First-principles data

SmMgTl (space group P-62m) by r2SCAN+rVV10 => volume 25.9 Å³ per atom [measured: volume 25.92 Å³/atom (diffraction)]
Ti5Co4Au (space group P4/mmm) by r2SCAN => mean Bader basin volume (Ti) 10.2 Å³, mean Bader basin volume (Co) 16.8 Å³, mean Bader basin volume (Au) 22.6 Å³
TaBO4(110) on SrTiO3(100) by r2SCAN+rVV10 => work of separation 1.31 J/m², shortest distance across 1.93 Å, interface dipole 1.39 eV
TiV3N4 (space group Pm-3m) by r2SCAN => unscreened plasma energy of free electrons 2.46 eV, lowest plasmon 12.20 eV, plasmonic quality −ε1/ε2 at 633 nm 0.26, sunlight absorbed by an opaque piece 46 %, daylight through a 10 nm film 27 %, mean interband ε2 from 800 to 2500 nm 24